cadmium oxide (100)/titanium dioxide (100) (P42/mnm) stack / r2SCAN+rVV10 / work of separation per unit area 0.763 J/m2 / minimum interfacial distance 1.74 Å / interface dipole barrier -1.74 eV
ordered Sr0.5Ca0.5CO3 (space group C2/c) / r2SCAN / energy offset between the first and second valence bands 0.45 eV
Cr2Co3Ir3 (space group P-6m2) / r2SCAN / V/N 12.8 Å³/atom
alpha-Na2MoO4 / HSE06 / V/N 13.6 Å³/atom [expt.: volume 13.50 Å³/atom (298 K, diffraction)]
MgSnO (space group Pmma) / r2SCAN+rVV10 / density 5.77 g/cc / energy above the convex hull of competing phases 72 meV atom⁻¹ / atomisation energy per atom 4.66 eV atom⁻¹ / electronic density of states at the Fermi level N(EF) 0.15 per eV per atom
Cs3Rb3ZnCoO5 (space group Cm) / r2SCAN+U / Co magnetic moment 2.35 μ_B
Sc2B3C2 (space group Cmmm) / r2SCAN / average Bader volume of Sc 9.9 Å3 / average Bader volume of B 6.8 Å3 / average Bader volume of C 16.2 Å3
interface of NaTa0.25Nb0.75O3 with potassium niobate, strained to KNbO3 (001) / a dielectric-dependent hybrid+SOC / valence-band edge of NaTa0.25Nb0.75O3 above that of KNbO3 0.011 eV / calculated Eg(NaTa0.25Nb0.75O3) 3.209 eV / calculated Eg(KNbO3) 2.889 eV
Zr4GaC2Bi (space group P-6m2) / r2SCAN / modulus of elasticity in shear 80.8 GPa / tensile modulus 201 GPa / Poisson's ratio 0.24 / density 7.75 g/cc / bulk modulus (K) 130 GPa / universal anisotropy index A^U 0.01
Li2SiS3 (space group Cmc21) / Boltzmann equation in r2SCAN / relative coherence contribution to the lattice thermal conductivity at 300 K (BTE, r2SCAN) 3.01 % / κL anisotropy (max/min) at 300 K from the r²SCAN phonon BTE 1.50 / lattice contribution to the thermal conductivity along the least conducting axis at 300 K, calculated by solving the BTE with the r²SCAN functional 4.94 W/mK / mean relative spectral width of the phonon modes at 300 K from Boltzmann transport theory at the r²SCAN level 1.68 % / average lattice thermal conductivity at 300 K from the Boltzmann transport equation with r2SCAN 6.19 W/mK
VFeIrGa (space group F-43m) / r2SCAN / total magnetic moment per atom 0.00 μB per atom
Pd5Ga3 (space group Pbam) / r2SCAN / calculated VBM–CBM gap 0.00 eV
Sr3Al2 (space group Cmmm) / r2SCAN / real part of the dielectric function at 633 nm -3.5 / Im(ε) at 633 nm 9.7
Sm3NiAlS7 (space group P63) / HSE06 / electronic dielectric constant 6.38 / refraction index 2.53 / birefringence 0.027 / reflectance in the transparent region below the gap 0.187 / electronic dipole polarizability 38.9 Å³ per formula unit
amorphous Si79B21 oxynitride with 24% N / r2SCAN (remark: a learned potential made the glass) / static k value 4.368
C6H14O6 (space group P21) / r2SCAN+rVV10 / E_hull 179 meV atom⁻¹ / atomisation energy per atom 4.28 eV atom⁻¹ / density 1.59 g/cc
Fe2Co3Pd4 (space group C2/m) / HSE06 / calculated VBM–CBM gap 0.00 eV
Ba2CdWO6 (space group I4/m), pressure: 6 GPa / r2SCAN / lowest optical-branch frequency at the BZ center (negative for an imaginary mode) 49.38 cm-1
Ba6SrZr(BO3)6 (space group R-3) / r2SCAN / zz component of the Ba electric-field-gradient tensor in its principal axis system -12.9 ×10²¹ V/m² / electric field gradient asymmetry η at the barium nucleus 0.69 / absolute value of the nuclear quadrupole coupling constant of barium 73.7 MHz / highest ν_NQR(Ba) 39.7 MHz / zz component of the Sr electric-field-gradient tensor in its principal axis system -3.51 ×10²¹ V/m² / electric field gradient asymmetry η at the strontium nucleus 0.00
Hf3SiN (space group Cmcm) / r2SCAN / elastic constant C11 283 GPa / elastic constant C12 140 GPa / elastic constant C13 123 GPa / elastic constant C22 269 GPa / elastic constant C23 116 GPa / elastic constant C33 370 GPa
LaNiCuGa5 (space group Imm2) / r2SCAN / bare plasma frequency ωpl 4.57 eV / r.m.s. Fermi speed 5.93 ×10⁵ m/s / interconnect figure of merit ρλ 15.6 ×10⁻¹⁶ Ω m² / lowest free-carrier plasma energy 4.07 eV / maximum plasma frequency 4.98 eV / product of bulk resistivity and mean free path (ρ0λ) along the optimal axis 13.6 ×10⁻¹⁶ Ω m²
BaSe3 (space group P-421m) / AFQMC / atomisation energy per atom 3.688 eV atom⁻¹
Ba2Bi2O5 (100)/tetragonal zirconia (101) stack / r2SCAN+rVV10 / work of separation per unit area 1.07 J/m2 / minimum interfacial distance 2.00 Å / interface dipole barrier -1.38 eV
La2BiO5 (space group C2) / r2SCAN / effective mass mn* for electrons 7° away from [101] 0.60 mₑ / electron effective mass along b 1.8 mₑ / effective mass mn* for electrons 8° away from [10−1] 2.0 mₑ